At the r2SCAN level, BaCaCu₂Si₂ (P3̄m1) shows a B_0 of 62 GPa. According to r2SCAN, Hf3Nb2Fe5Sb5 (Imm2) has a B_0 of 138 GPa. According to r2SCAN, LaMgCuGa₂ (I4̄m2) has a B_0 of 72 GPa. At the PBEsol level, Ti₂BP (P6₃/mmc) shows a B_0 of 169 GPa. According to PET-OMat-S (machine-learned potential), YAgCuPb (F4̄3m) has a B_0 of 70 GPa. According to r²SCAN+U, KLi₃Fe(C₂O₄)₃ (C2/c) has a B_0 of 38 GPa. According to r2SCAN, Pr₂Co₂Al (C2/c) has a B_0 of 66 GPa. At the r2SCAN level, pyrochlore La₂Ti₂O₇ (Fd3̄m) shows a B_0 of 189 GPa. According to r²SCAN+rVV10, Sb16Te3 (R-3m) has a B_0 of 39 GPa. According to r²SCAN+rVV10, InGaGeF₆ (P3m1) has a B_0 of 20 GPa. At the r2SCAN level, LiGdPtGe₂ (I4̄m2) shows a B_0 of 105 GPa. At the PET-MAD-S 1.6+D3(BJ) (machine-learned potential) level, CsRbCaThSe₄ (P2/m) shows a B_0 of 37 GPa. According to r2SCAN, Mo₃Mn₃B₄ (Amm2) has a B_0 of 250 GPa. According to r²SCAN+rVV10, La₂YAs₃ (I4/mmm) has a B_0 of 74 GPa. At the r2SCAN level, RaSr2O3 (P-3m1) shows a B_0 of 82 GPa. According to r2SCAN, V₆SiN₇ (R3̄m) has a B_0 of 339 GPa. According to r²SCAN+U, SrCaCr(PO₄)₂ (P1̄) has a B_0 of 77 GPa. At the r²SCAN+rVV10 level, Bi₄GeTe₇ (P3̄m1) shows a B_0 of 32 GPa. At the r2SCAN level, Zr3MoAl8 (R3m) shows a B_0 of 131 GPa. According to r2SCAN, HfTi₅Zn₄ (P4/mmm) has a B_0 of 121 GPa. At the r2SCAN level, Lu₃Os (Pnma) shows a B_0 of 78 GPa. At the r2SCAN level, Nb₁₆N₁₇ (Pmm2) shows a B_0 of 311 GPa. At the r²SCAN+rVV10 level, K₈SnSb₄ (Fd3̄m) shows a B_0 of 16 GPa. At the PBEsol level, ZrTiMoPd (F4̄3m) shows a B_0 of 175 GPa. At the r²SCAN+rVV10 level, Cd₂TeSe (R3m) shows a B_0 of 47 GPa. At the r2SCAN level, Hf5Ge4 (Pnma) shows a B_0 of 138 GPa. At the r2SCAN level, MoCrSi4 (Cmmm) shows a B_0 of 213 GPa. At the PBEsol level, Ti₂WPd (Fm3̄m) shows a B_0 of 197 GPa. At the r2SCAN level, Mg₃Ga₁₂Al (P4/mmm) shows a B_0 of 60 GPa. According to r2SCAN, CsCa(NO2)3 (R3) has a B_0 of 29 GPa. According to revPBE, hexagonal ReB2 (P63/mmc) has a B_0 of 332 GPa. As measured, it has a bulk modulus of 383 GPa (hexagonal ReB2 type, 295 K, resonant ultrasound spectroscopy). According to r2SCAN, La₄CuO₇ (C2/m) has a B_0 of 128 GPa.